DFT results

Experiment gives C2H3ClCuN (Pnma) a volume of 13.11 Å³/atom (diffraction).
Task: estimate the r2SCAN+rVV10 result for C2H3ClCuN (space group #62).
Answer: V/N 12.1 Å³/atom

Task: estimate the r2SCAN+U result for YPu4O10 (space group #87).
Answer: g(E_F) 0.26 per eV per atom

Q: What does r²SCAN give for KAgAlF6 (space group C2)?
A: The V_zz at the K nucleus is -1.18 ×10²¹ V/m², the electric field gradient asymmetry η at the potassium nucleus is 0.41, the magnitude of the K quadrupole coupling constant is 1.71 MHz, the maximum potassium nuclear quadrupole resonance (NQR) frequency is 0.880 MHz, the V_zz at the Ag nucleus is -23.6 ×10²¹ V/m² and the electric field gradient asymmetry η at the silver nucleus is 0.35.

Q: What does GGA-PBEsol give for a neutral Al-on-Hf antisite in HfTaAl4 (space group F-43m) (48-atom cell)?
A: The average DOS within approximately ±0.4 eV of the Fermi level is 0.439 states/eV per atom.

Q: What does SCAN give for PbLa2Se3 (space group #164)?
A: The average DOS within approximately ±0.2 eV of the Fermi level is 0.429 states/eV per atom.

Q: What does r²SCAN give for LaSbO4 (lanthanum orthoantimonate) (space group #88)?
A: The distance between the nearest antimony and oxygen atoms is 1.89 Å and the distance between the nearest lanthanum and oxygen atoms is 2.49 Å.

Q: What does r²SCAN give for TaMoC (space group #12) (remark: metallic, and in good metals electrons carry most of the heat)?
A: The B/G ratio is 1.79, the longitudinal wave speed c_L is 6.24 km/s, the shear sound velocity is 3.53 km/s, the average acoustic velocity is 3.92 km/s, the θ_Debye is 495 K and the minimum lattice thermal conductivity κ_min is 1.3 W/m-K.

Q: What does r2SCAN+rVV10 give for Er(OH)2Cl (space group #11)?
A: The average net Bader charge per Er atom is 2.25 e, the average net Bader charge per O atom is -1.33 e, the average net Bader charge per H atom is 0.59 e and the average net Bader charge per Cl atom is -0.77 e.

Task: estimate the r2SCAN+rVV10 result for CsCl-type YAu.
Answer: bulk modulus B_0 99 GPa

Q: What does r²SCAN give for Fe3Ni4Rh (space group Pmma)?
A: The net magnetization is 1.56 Bohr magnetons per atom.

Task: estimate the r2SCAN+rVV10 with HSE06 band edges result for Ir(001) on ZrO2(111) (baddeleyite structure).
Answer: φ_Bn 1.86 eV

Q: What does r2SCAN+D3(BJ) give for HfTa2Pt2S10 (space group #12) (+4.5% equibiaxial strain in (001))?
A: The V/N is 20.8 Å³/atom.

Task: estimate the r²SCAN result for Pd8Ga2Si (space group #12).
Answer: mean ε2 over 800–2500 nm (interband only, no Drude term) 40

Q: What does HSE give for H_i in 2H-indium arsenide?
A: The (+1/0) donor level above the valence band is 0.47 eV and the (+1/0) donor level below the conduction band is 0.00 eV.

Q: What does r2SCAN + spin-orbit coupling give for positive charge carriers (holes) in ordered In0.25Al0.75Sb (space group #215) (remark: The undoped crystal's own electrons and holes change the coefficient by 10 μV/K or more up to 10¹⁸ per cm³ at 900 K, and the second set's often at heavier doping and lower temperature too. Those values hang on the gap, and on giving electrons and holes the same relaxation time. r2SCAN usually makes a gap too narrow. HSE06 gives these bands a gap of 1.27 eV)?
A: The highest power factor normalised by the relaxation time at 900 K with a Seebeck coefficient of magnitude no less than 100 microvolts per K is 36 ×10¹⁰ W/(m K² s).

Task: estimate the r²SCAN result for Zr5Sb3P (space group #193).
Answer: volume-normalised absorption cross-section of a small spherical particle in water over 400–700 nm 16 μm²/μm³ and volume-normalised absorption cross-section of a small spherical particle in water over 700–1350 nm 4.4 μm²/μm³